DFT results

Q: What does HSE06 give for Ba3PtAs4 (barium platinum arsenide) in Immm?
A: The calculated Eg^dir is 0.20 eV, the calculated fundamental gap including spin–orbit effects is 0.07 eV and the calculated SOC-corrected minimum direct gap is 0.19 eV.

Task: estimate the PBEsol result for K2NiF4-type Ca2SiO4 (shear strain of +3% between the [001] and [100] directions) (remark: without LO-TO splitting).
Answer: ω_max(Γ) 737 cm^-1

Task: estimate the r2SCAN result for CaRuPdGe2 (calcium ruthenium palladium germanide) in I-4m2.
Answer: formation energy from the elements -0.66 eV per atom

Q: What does PBEsol give for C11b Cr2Al in I4/mmm (+0.8% biaxial strain in the (110) plane)?
A: The lowest zone-center optical phonon frequency (negative if imaginary) is 211.9 cm^-1.

Q: What does optPBE-vdW give for BaCrF6 (barium chromium fluoride) in Fm-3m (magnetic configuration: parallel)?
A: The cell volume per atom is 21.9 Å³/atom.
When BaCrF6 (R-3m) is measured, the volume is 13.83 Å³/atom (diffraction).

Q: What does r²SCAN+U give for the (110) surface of CuNiCr2O8 in C2/m (ending in O over Cr and 3 O)?
A: The local magnetic moment of the topmost Ni atoms is 1.63 μB and the local magnetic moment of the topmost Cu atoms is 0.61 μB.

Task: estimate the r2SCAN result for the (010) surface of SrMg5Ga2 intermetallic in Immm (terminated by 2 Mg, with SrMgGa2 beneath).
Answer: E_surf 0.75 J/m²

Task: estimate the r2SCAN result for La3Au2Sn2 in C2/m.
Answer: worst-axis ρ0λ 33.0 ×10⁻¹⁶ Ω m²

Q: What does r2SCAN give for YScPtAu in F-43m?
A: The Y 4d partial density of states at the Fermi level per eV per Y atom is 0.61, the Sc 3d partial density of states at the Fermi level per eV per Sc atom is 0.76, the Pt 5d partial density of states at the Fermi level per eV per Pt atom is 0.25 and the Au 5d partial density of states at the Fermi level per eV per Au atom is 0.10.

Q: What does r²SCAN+rVV10 give for ordered Cd0.5Zn0.5Te in P3m1?
A: The cadmium phonon band centre is 100 cm^-1, the zinc phonon band centre is 128 cm^-1 and the tellurium phonon band centre is 111 cm^-1.

Task: estimate the r²SCAN+rVV10 result for PaCs2I5Cl in I4mm.
Answer: formation energy from the elements -1.66 eV per atom

Task: estimate the r²SCAN+rVV10 result for ordered In0.2Ga0.8I in Immm.
Answer: m*h,b 0.23 m_0, a-axis hole mass mh,a 0.27 m_0 and c-axis hole effective mass 0.60 m_0